r2SCAN with HSE06 band edges run on zincblende Ge0.5Si0.5, Gd at the Si position finished: 300 K emission peak width (FWHM) for capture of a VBM hole by the -1 charge state = 0.28 eV
vdW-DF-C09 run on ordered Zr0.5Ti0.5Cl2F (I4/mmm) (remark: doubtful: it includes the strain energy of another functional's geometry) finished: formation energy = -2.40 eV/atom
HSE06 with spin–orbit coupling run on Sr3P14 (P2_1/c), valence-band holes finished: peak τ-scaled power factor σS²/τ at 300 K = 13 ×10¹⁰ W/(m K² s), peak τ-scaled power factor σS²/τ at 600 K = 19 ×10¹⁰ W/(m K² s), peak τ-scaled power factor σS²/τ at 900 K = 22 ×10¹⁰ W/(m K² s)
r2SCAN meta-GGA run on NaTmS2 (R-3m), at 300 K finished: a-axis κph within one 100 nm crystallite = 4.3 W/mK, κL along b in a single 100 nm grain = 4.3 W/mK, c-axis lattice thermal conductivity of a single 100 nm grain = 1.1 W/mK
HSE06 hybrid DFT run on UNiPN (P4/nmm) finished: calculated bandgap = 0.00 eV
r2SCAN with spin–orbit coupling run on Ba3GaSb3 (Pnma) finished: valence-band spin splitting Δv = 0.00 meV, spin-splitting coefficient αVB = 0.00 eV Å, spin-splitting energy ΔE (CB) = 0.00 meV, conduction-band spin-splitting coefficient α = 0.00 eV Å
r2SCAN meta-GGA run on L21 ScNi2Al finished: absorption cross section per unit volume of a small sphere in water from 400 to 700 nm = 20 μm²/μm³, absorption cross section per unit volume of a small sphere in water from 700 to 1350 nm = 7.7 μm²/μm³
r2SCAN+U run on Ti3O5 (Cmc2_1) finished: calculated smallest valence-to-conduction band separation at the same k-point = 0.84 eV; vs experimental value: Ti3O5 (C2/m): band gap 0.14 eV
r2SCAN meta-GGA run on La3RuSi2 (Pnma) finished: nearest-neighbour bond length d(Ru–Si) = 2.52 angstrom, nearest-neighbour bond length d(La–Ru) = 2.72 angstrom, nearest-neighbour bond length d(La–Si) = 2.98 angstrom
HSEsol run on PtPdZnGa (P4mm), cell parameters taken from PtPdAgGa finished: density of states within about 0.2 eV of the Fermi energy = 0.231 states/eV per atom, mean Fermi velocity ⟨vF⟩ = 9.178 10⁵ m/s
DFT-LDA run on chalcopyrite AgInS2, (001) plane strained biaxially by -1.5% finished: average volume per atom = 23.2 A^3/atom; vs experimental value: unstrained AgInS2 (I-42d): volume 24.16 Å³/atom (diffraction)
r2SCAN+U run on V2O3F (C2) finished: calculated bandgap = 0.70 eV
HSE06 with spin–orbit coupling run on tetragonal TlInTe2, valence-band holes finished: thermoelectric power (TEP) at 900 K with doping of 1e+18 per cubic centimetre = 358 uV/K, thermoelectric power (TEP) at 900 K with doping of 1e+19 per cubic centimetre = 345 uV/K, thermoelectric power (TEP) at 900 K with doping of 1e+20 per cubic centimetre = 167 uV/K, thermoelectric power (TEP) at 900 K with doping of 1e+21 per cubic centimetre = 73 uV/K
HSE06 with spin–orbit coupling run on thortveitite-type Cd2V2O7, conduction-band electrons finished: peak τ-scaled power factor σS²/τ at 300 K = 12 ×10¹⁰ W/(m K² s), peak τ-scaled power factor σS²/τ at 600 K = 28 ×10¹⁰ W/(m K² s), peak τ-scaled power factor σS²/τ at 900 K = 35 ×10¹⁰ W/(m K² s)
r2SCAN+rVV10 run on In2S3(001) (I4_1/amd) covered by Ru2Si(100) (Pnma) finished: smallest cross-interface atomic separation = 2.31 angstrom, interface dipole = -0.61 eV
r2SCAN meta-GGA run on Na2LiAg3C6 (R32) finished: lowest zone-centre optic mode frequency (negative when imaginary) = 36.27 cm⁻¹, ε∞ (isotropic average) = 3.577, orientationally averaged refractive index in the long-wavelength limit = 1.891, Δn (ne − no) = 0.467
r2SCAN+rVV10 run on Sc4BiSb2Te (P2/m) finished: resistivity–mean free path product along the worst axis = 27.0 ×10⁻¹⁶ Ω m²
r2SCAN+U run on LiFe2P3O10 (P21/m) finished: conduction-band effective mass at 17° from the normal to the (001) plane = 15 m₀
r2SCAN meta-GGA run on Hg2ZnSe3 (Imm2) finished: shear modulus μ = 18 GPa, Young's modulus = 48 GPa
r2SCAN+rVV10 run on Rb2LiSrBr5 (Cmc2_1) finished: average Bader charge of Rb = 0.84 e, average Bader charge of Li = 0.90 e, average Bader charge of Sr = 1.58 e, average Bader charge of Br = -0.83 e
r2SCAN meta-GGA run on Ba2PbPuO6 (Fm-3m) finished: E above hull = 70 meV per atom, atomization energy per atom = 5.33 eV/atom, mass per unit volume = 8.33 g/cc, formation energy with SOC = -2.619 eV/atom
HSE06 hybrid DFT run on LuScZnIn (I4/mmm) finished: calculated bandgap = 0.00 eV
r2SCAN meta-GGA run on La2O2Se (P-3m1), calculated at 600 K finished: a-axis κph within one 100 nm crystallite = 3.8 W/mK, κL along b in a single 100 nm grain = 3.8 W/mK, c-axis lattice thermal conductivity of a single 100 nm grain = 2.9 W/mK
r2SCAN+rVV10 run on LaCuOSe(102) (P4/nmm) covered by Pt(100) (Fm-3m) finished: smallest cross-interface atomic separation = 2.05 angstrom, interface dipole = 1.99 eV